Simulation summary

Compound & Space group & Case & Method & Remark & Result & experimental value \\
\hline
Ca$_{2}$ZrNbN$_{4}$ & P2/m & - & DFT-r2SCAN & - & shear modulus 143 GPa; Young's modulus 342 GPa; Poisson ratio 0.20; density 5.26 g/cm³; hydrostatic bulk modulus 190 GPa; universal anisotropy index 0.05 & - \\
PtC$_{4}$O$_{2}$N$_{2}$H$_{10}$Cl$_{2}$ & P$\bar{1}$ & - & r2SCAN+rVV10 & - & bulk modulus 17 GPa & - \\
Pt2Al3 & P-3m1 & - & BLYP & - & density of states within about 0.2 eV of the Fermi level 0.174 states/eV per atom & - \\
CrSe$_{2}$ & P$\bar{3}$m1 & - & DFT-r2SCAN & - & shear modulus 19 GPa; Young's modulus 50 GPa & - \\
Fe5Cu & Cmmm & - & DFT-r2SCAN & - & width of hyperbolic range 0.00 eV; mean interband ε2 from 800 to 2500 nm 26 & - \\
AgSc(SO$_{4}$)$_{2}$(110) slab & C2/m & outermost layer O, subsurface S and O & DFT-r2SCAN & - & outer atoms move out from slab middle (O) -0.09 Å & - \\
BaZr$_{2}$F$_{10}$ & C2/c & F vacancy, site 8f at 0.15 0.21 0.07 & r2SCAN with HSE06 band edges & - & zero phonon line (hole capture at charge 0) 7.29 eV; relaxation energy (hole capture at charge 0) 2.52 eV; mean phonon energy (hole capture at charge 0) 41 meV; classical barrier to nonradiative capture (hole capture at charge 0) 2.26 eV; emission peak if radiative (hole capture at charge 0) 4.77 eV; emission width at 300 K (hole capture at charge 0) 0.93 eV & - \\
CaPdAs & Pnma & - & DFT-r2SCAN & - & hole mass (along a) 0.22 m_e; hole mass (along c) 2.1 m_e; hole mass (along b) 5.0 m_e & - \\
Y$_{3}$Ru$_{2}$In & P4/mmm & - & PBEsol+DMFT & - & largest lasting moment of a d shell in the paramagnet 0.057 μB; largest instantaneous moment of a d shell 1.457 μB; mass enhancement of the quasiparticles 1.084 & - \\
CoMnO3 & R-3 & - & r2SCAN+U & - & elastic constant (C11) 352 GPa; elastic constant (C12) 138 GPa; elastic constant (C13) 124 GPa; elastic constant (C33) 282 GPa; elastic constant (C44) 67.8 GPa; elastic constant (C14) 6.0 GPa & - \\
Ba$_{5}$Rh$_{2}$O$_{9}$ & P321 & - & DFT-r2SCAN & - & vibrational free energy (50 K) 47 meV/atom; vibrational free energy (100 K) 44 meV/atom; vibrational free energy (200 K) 29 meV/atom; vibrational free energy (298 K) 5 meV/atom; vibrational free energy (600 K) -108 meV/atom; vibrational free energy (1000 K) -315 meV/atom & - \\
GeS(11$\bar{2}$0) slab & R3m & 7.5 Å film & DFT-PBEsol & - & calculated smallest direct gap 0.976 eV & bulk GeS (Pnma): smallest direct gap 1.6 eV (single crystal, room-temperature absorption) \\
SrYSi4N7 & P63mc & - & DFT-r2SCAN & - & volume 11.8 Å³/atom & volume 11.57 Å³/atom (diffraction) \\
MgV$_{6}$O$_{15}$ & Cm & - & r2SCAN+U & - & volume 11.7 Å³/atom & - \\
Ba8Mn8O23 & Amm2 & - & r2SCAN+U & - & bulk over shear modulus 2.17; longitudinal sound speed 5.21 km/s; transverse sound speed 2.78 km/s; mean sound speed 3.11 km/s; Debye temperature 386 K; minimum lattice thermal conductivity 1.0 W/(m K) & - \\
YPtGa5 & P4/mmm & - & DFT-r2SCAN & - & mean Bader charge (Y) 1.53 e; mean Bader charge (Pt) -1.43 e; mean Bader charge (Ga) -0.02 e & - \\
ordered Sr$_{2}$Al$_{1.5}$Ga$_{1.5}$ & Amm2 & - & PET-OMAD-S (machine-learned potential) & - & energy of formation -0.34 eV/atom & - \\
MnP4 & Cc & (010) surface, ending in 2 P over P & DFT-r2SCAN & - & calculated gap at face 0.13 eV & - \\
NaLa(SO$_{4}$)$_{2}$ & P$\bar{1}$ & valence-band holes & r2SCAN + spin-orbit coupling & The holes are so heavy that they may hop rather than move in bands, which the calculation assumes & Seebeck coefficient at 300 K (doping 1e+18 per cm³) 729 μV/K; Seebeck coefficient at 300 K (doping 1e+19 per cm³) 530 μV/K; Seebeck coefficient at 300 K (doping 1e+20 per cm³) 332 μV/K; Seebeck coefficient at 300 K (doping 1e+21 per cm³) 133 μV/K & - \\
BaMg5Si2 & Immm & - & DFT-r2SCAN & - & mean Bader charge (Ba) 1.14 e; mean Bader charge (Si) -3.18 e & - \\
cubic RbSrCl3 & - & - & r2SCAN+rVV10 & - & energy above hull 96 meV/atom; cohesive energy 3.94 eV/atom; density 2.63 g/cm³ & - \\
PdCu$_{3}$(110)/PbSe(110) interface & - & - & r2SCAN+rVV10 & this method failed a lab check: work of separation & work of separation 1.70 J/m² & - \\
Ti4CoNi & P4/mmm & - & DFT-r2SCAN & - & net moment 0.12 μB/atom & - \\
ordered Ba$_{0.5}$Ca$_{2.5}$As$_{2}$ & C2/m & - & r2SCAN+rVV10 shifted to the HSE06 gap & - & calculated onset above band gap 0.39 eV; onset of direct absorption at 10 per μm 2.21 eV; direct absorption at 589 nm 8.4 per μm; efficiency of an ideal solar cell 0.5 μm thick by direct absorption 25.0 % & - \\
TaZn8 & I4/mmm & - & DFT-r2SCAN & - & bulk modulus 114 GPa & - \\
Na3In2(PO4)3 & C2/c & - & DFT-HSE06 & - & calculated band gap 5.37 eV & - \\
Na3SbO4 & P2/c & - & DFT-r2SCAN & - & energy above hull 0.0 meV/atom; cohesive energy 3.97 eV/atom; density 4.36 g/cm³; formation energy with spin-orbit coupling -1.825 eV/atom & Na3SbO4 (phase not stated): formation enthalpy -352 kcal/mol (298 K) \\
RbCsTe & P4/nmm & - & DFT-PBEsol & - & lowest optical phonon at the zone centre (negative if imaginary) 23.80 cm⁻¹; mean electronic relative permittivity 4.216; long-wavelength refractive index (mean over directions) 2.053 & - \\
YPdSi2 & Pnma & - & DFT-r2SCAN & - & interband ε2 (0.5 eV) 25; interband ε2 (0.75 eV) 27; interband ε2 (1 eV) 22; interband ε2 (1.25 eV) 23; interband ε2 (1.5 eV) 23; interband ε2 (2 eV) 21 & - \\
Au$_{2}$BiSb$_{2}$ & R$\bar{3}$m & - & r2SCAN+rVV10 & - & bulk modulus 75 GPa & - \\
AlTe & P6$_{3}$/mmc & valence-band holes & r2SCAN + spin-orbit coupling & The undoped crystal's own electrons and holes change the coefficient by 10 μV/K or more up to 10¹⁸ per cm³ at 900 K, and the second set's often at heavier doping and lower temperature too. Those values hang on the gap, and on giving electrons and holes the same relaxation time. r2SCAN usually makes a gap too narrow. HSE06 gives these bands a gap of 1.38 eV & highest power factor over relaxation time (600 K) 11 ×10¹⁰ W/(m K² s) & - \\
Na3ScF6 & P21/c & interstitial Sc & r2SCAN with HSE06 band edges & - & transition level above valence band (+1/0) 7.88 eV; transition level below conduction band (+1/0) 1.45 eV & - \\